Compound & Symmetry & Case & Method & Remark & Result & lab value \\
\hline
O7 Sn2 Sr3 & Cmcm, no. 63 & - & r2SCAN & - & r2SCAN high-frequency relative permittivity 3.76 & - \\
Al2 Ba1 N4 O4 Si3 & Cmc2₁, no. 36 & - & r2SCAN & - & E(VB) − E(VB−1) 0.00 eV & - \\
MgTi2W & P4/mmm & - & r2SCAN & - & lightness (L*) 78; color coordinate a* 0.00; b* (CIELAB color) 4; chroma C* 4 & - \\
Cd1 Hg2 Mg2 S8 Zn3 & Pm, no. 6 & - & optPBE-vdW & doubtful: it includes the strain energy of another functional's geometry & formation energy -0.9 eV atom⁻¹ & - \\
Cr1 Ga2 Mo1 O6 & C2/c, no. 15 & - & HSE06 & - & theoretical band gap 2.8 eV & - \\
tetragonal Na₄OI₂(001) on top of orthorhombic La₄O₄Se₃(110) & - & - & r²SCAN+rVV10 with HSE06 band edges & - & valence band offset ΔEv (positive if lower in La₄O₄Se₃) -0.94 eV; conduction band offset ΔEc (positive if lower in La₄O₄Se₃) 0.55 eV & - \\
CsSrMnCrN4 & Pbcm & - & r2SCAN & - & average volume per atom 17 A^3/atom & - \\
Fm-3m Pb(110) on Ia-3 Tm2O3(110) & - & - & r²SCAN+rVV10 with HSE06 band edges & this method failed a lab check: a barrier's change between two metals on one substrate; 4f levels left out & n-SBH 1.84 eV; p-SBH 3.80 eV & - \\
Au7 Cu1 Pd1 & P312, no. 149 & - & PBEsol & - & N(E) within ~0.4 eV of EF 0.327 states/eV per atom & - \\
C₈H₁₄Cl₂Cu₂N₄S₂ & P2₁/c, no. 14 & - & r²SCAN+rVV10 & - & average QTAIM charge of Cu 0.61 e; average QTAIM charge of C 0.37 e; average QTAIM charge of N -1.31 e; average QTAIM charge of H 0.20 e; average QTAIM charge of S -0.15 e; average QTAIM charge of Cl -0.72 e & - \\
awaruite (Ni₃Fe) & - & (111) plane strained biaxially by +4.5%, remaining dimensions unchanged & HSE06 & - & N(E) within ~0.2 eV of EF 0.161 states/eV per atom; degree of spin polarisation around EF 66.58 %; largest atomic spin magnetic moment 3.609 μB; strain energy per atom 57.37 meV/atom; mean in-plane stress (negative in compression) 15.91 GPa & unstrained Ni3Fe (Pm-3m): ordered moment = 3 μB (for Fe, ordered alloy, approximate value, neutron scattering) \\
Al14 Mg3 O24 & Cm, no. 8 & - & r2SCAN & signs depend on the cell's orientation & piezoelectric coefficient d11 -0.4 pC/N; piezoelectric coefficient d12 0.3 pC/N; piezoelectric coefficient d13 0.0 pC/N; piezoelectric coefficient d15 0.6 pC/N; piezoelectric coefficient d24 -0.3 pC/N; piezoelectric coefficient d26 0.7 pC/N & - \\
(100)-oriented As1 S3 Sc4 surface & I4/mmm, no. 139 & - & r2SCAN & - & surface energy γ 0.6 J/m² & - \\
LiCa3OsO6 & R-3c & at 300 K & r2SCAN & - & κL ∥ a (within one 100 nm grain) 2.2 W m⁻¹ K⁻¹; lattice thermal conductivity along the b axis within a single 100 nm grain 2.2 W m⁻¹ K⁻¹; c-axis κph within one 100 nm crystallite 2.8 W m⁻¹ K⁻¹ & - \\
In2 Mn1 Sb1 Se6 & C2/c, no. 15 & - & r²SCAN+rVV10 & - & Mn 3d partial density of states at the Fermi level per eV per Mn atom 0.42; In 5s partial density of states at the Fermi level per eV per In atom 0.010; In 5p partial density of states at the Fermi level per eV per In atom 0.034; Sb 5s partial density of states at the Fermi level per eV per Sb atom 0.19; Sb 5p partial density of states at the Fermi level per eV per Sb atom 0.034; Se 4p partial density of states at the Fermi level per eV per Se atom 0.35 & - \\
C₆H₄N₂S₃ & Cc, no. 9 & - & r²SCAN+rVV10 & - & b-axis hole effective mass 5.6 m0; m* of holes at 15° from the normal to (100) 11 m0; hole mass 15° off the c-axis 22 m0 & - \\
K2 Sb2 Se3 Te1 & P1, no. 1 & - & r²SCAN+rVV10 & - & E above hull 18 meV/atom; cohesive energy (E_coh) 3.00 eV atom⁻¹; D_calc 4.18 g cm⁻³; formation energy with SOC -0.740 eV atom⁻¹ & - \\
Br7 Rb1 Sc2 & Cmmm, no. 65 & - & PET-MAD-S 1.6 (machine-learned potential) & - & lowest optical phonon frequency at Γ (imaginary shown as negative) 29.33 cm⁻¹ & - \\
Na4Tl4Al6Si6O24BrF & P23 & (201) surface & r2SCAN & perhaps lowered by a distortion & surface energy γ 1.2 J/m² & - \\
MgPd2Al & P4/mmm & - & r2SCAN & - & free-carrier plasma frequency 7.31 eV; rms band velocity at the Fermi level 9.26 ×10⁵ m/s; figure of merit ρ0λ 8.91 ×10⁻¹⁶ Ω m²; minimum unscreened plasma frequency 6.69 eV; largest intraband plasma frequency 7.61 eV; figure of merit ρλ along the optimal transport axis 8.51 ×10⁻¹⁶ Ω m² & - \\
Cu3 Ge1 La4 & Pmm2, no. 25 & - & r2SCAN & - & La 5d partial density of states at the Fermi level per eV per La atom 1.07; La 4f partial density of states at the Fermi level per eV per La atom 0.11; Cu 3d partial density of states at the Fermi level per eV per Cu atom 0.081; Ge 4s partial density of states at the Fermi level per eV per Ge atom 0.020; Ge 4p partial density of states at the Fermi level per eV per Ge atom 0.39 & - \\
Ta2Ni3Ir & R-3m & on the lattice of Ta2CoNi3 & PBEsol & - & lowest optical phonon frequency at Γ (imaginary shown as negative) -54.26 cm⁻¹ & - \\
Au4 Cu2 Ni1 & I4/mmm, no. 139 & - & r2SCAN & - & imaginary dielectric function ε2 (interband only) at 3 eV 9.2; imaginary dielectric function ε2 (interband only) at 5 eV 5.3 & - \\
EuFe4Al8 & I4/mmm & - & r2SCAN & metallic, and in good metals electrons carry most of the heat & bulk-to-shear modulus ratio 1.29; longitudinal wave speed cL 6.49 km/s; shear sound velocity 4.01 km/s; mean acoustic wave velocity 4.42 km/s; T_Debye 535 K; minimum lattice contribution to the thermal conductivity 1.3 W m⁻¹ K⁻¹ & - \\
B11 TiAg & P4/nmm, no. 129 & - & r2SCAN & - & D_calc 7.55 g cm⁻³; energy relative to competing phases -11 meV/atom; cohesive energy (E_coh) 3.83 eV atom⁻¹; total density of states (TDOS) at EF 0.33 per eV per atom & - \\
MgV2O4 & I41/amd & - & r2SCAN & doubtful: the run may have ended in a false, metastable or unconverged electronic or spin state & N(E) within ~0.4 eV of EF 0.452 states/eV per atom; largest atomic spin magnetic moment 1.559 μB & ordered moment = 0.7 μB (for V, neutron diffraction) \\
Ca2 Cu1 P2 Pd1 & P6̄m2, no. 187 & magnesium at the calcium position, 1 of 18 replaced & r²SCAN+SOC & - & N(E) within ~0.4 eV of EF 0.196 states/eV per atom & - \\
Al1 P1 & P4₂/mnm, no. 136 & lattice fixed to that of AlAs & r2SCAN & - & lowest optical phonon frequency at Γ (imaginary shown as negative) 80.40 cm⁻¹ & - \\
amorphous Sc0.7B0.3O0.91N0.39 on GaN & - & - & r²SCAN with hybrid band edges & a learned potential made the glass; this method failed a lab check: barrier for electrons & conduction band offset (CBO, Sc₀.₇B₀.₃O₀.₉₁N₀.₃₉ minus GaN) 1.813 eV & - \\
geikielite (MgTiO3) & R-3 & - & GW (G0W0 from r²SCAN) & - & theoretical band gap 5.9 eV & band gap = 3.7 eV (geikielite) \\
SrC2O2N2 & R3c & Y on Sr's site, in equilibrium with the phases into which the crystal would decompose & r²SCAN with HSE06 band edges & - & defect formation energy of the +1 charge state for EF at the valence band edge -1.90 eV; defect formation energy of the -1 charge state for EF at the valence band edge 6.62 eV & - \\
Al2 La4 O1 & I4/mmm, no. 139 & shear strain of +2.4% between the [110] and [001] directions & PBEsol & - & theoretical band gap 0.0 eV & - \\